Simulation summary

With r2SCAN, we obtain for ScWN3 (Pmc21) a cell volume per atom of 11.9 Å^3/atom.

With r2SCAN+rVV10, we obtain for CoNb2S6 (cobalt niobium sulfide) (P-1) a cell volume per atom of 19.0 Å^3/atom.

With r2SCAN+rVV10, we obtain for HgInBF4 (C2/m) a cell volume per atom of 16.5 Å^3/atom.

With PBEsol, we obtain for SrGeSe2 (Cm) a cell volume per atom of 27.2 Å^3/atom.

Calculations on CsPuCl6 (P-31c) with r2SCAN+rVV10 yield a cell volume per atom of 33.3 Å^3/atom.

With r2SCAN, we obtain for the Cr-Ni-Pd compound CrNiPd3 (C2/c) a cell volume per atom of 14.0 Å^3/atom.

With r2SCAN, we obtain for the Hf-Tc-In compound Hf2TcIn (Fm-3m) a cell volume per atom of 19.2 Å^3/atom.

With LDA, we obtain for alpha-cesium antimony chloride (P-3m1) a cell volume per atom of 28.5 Å^3/atom. Experimentally, Cs3Sb2Cl9 (P321) has a volume of 33.68 Å³/atom (diffraction).

Calculations on CsBrF2 (R-3m) with PET-MAD-S 1.6 (machine-learned potential) yield a cell volume per atom of 23.6 Å^3/atom.

Calculations on CuPS3 (P42/mnm) (under 4 GPa) with LDA yield a cell volume per atom of 17.6 Å^3/atom.

With r2SCAN, we obtain for the Sc-Mg-Au-Zn compound Sc2Mg2Au3Zn (P-4m2) a cell volume per atom of 18.1 Å^3/atom.

Calculations on K2CdH4 (potassium cadmium hydride) (I4/mmm) with LDA yield a cell volume per atom of 15.0 Å^3/atom.

With vdW-DF3-opt2, we obtain for AlMo3 (Fm-3m) a cell volume per atom of 15.3 Å^3/atom.

With PET-OMat-S (machine-learned potential), we obtain for ordered YSe0.5S0.5 (R3m) a cell volume per atom of 22.8 Å^3/atom.

With HSE06, we obtain for Ba7Ga3O2 (barium gallium oxide) (Cmmm) a cell volume per atom of 31.8 Å^3/atom.

Calculations on In2AlAs3 (indium aluminum arsenide) (Cmcm) with r2SCAN yield a cell volume per atom of 21.5 Å^3/atom.

Calculations on Li2Ag4Te3 (lithium silver telluride) (P2/c) with r2SCAN+D4 yield a cell volume per atom of 23.6 Å^3/atom.

With r2SCAN, we obtain for CuAsSe2 (Pna21) a cell volume per atom of 23.8 Å^3/atom.

With r2SCAN, we obtain for the Cr-Fe-Ir compound Cr2FeIr (Pmmm) a cell volume per atom of 13.4 Å^3/atom.

With r2SCAN+U, we obtain for Rb3TlPu2O9 (rubidium thallium plutonium oxide) (P-3m1) a cell volume per atom of 17.1 Å^3/atom.

With r2SCAN+U, we obtain for SrMg30MnO32 (strontium magnesium manganese oxide) (P4/mmm) a cell volume per atom of 9.6 Å^3/atom.

With r2SCAN, we obtain for the Hf-Ni-Rh compound HfNi2Rh (P4/mmm) a cell volume per atom of 13.5 Å^3/atom.

With r2SCAN+rVV10, we obtain for Rb3Ac3NpS8 (rubidium actinium neptunium sulfide) (R-3m) a cell volume per atom of 33.5 Å^3/atom.

Calculations on Sn2AsS (R-3m) with LDA yield a cell volume per atom of 22.8 Å^3/atom.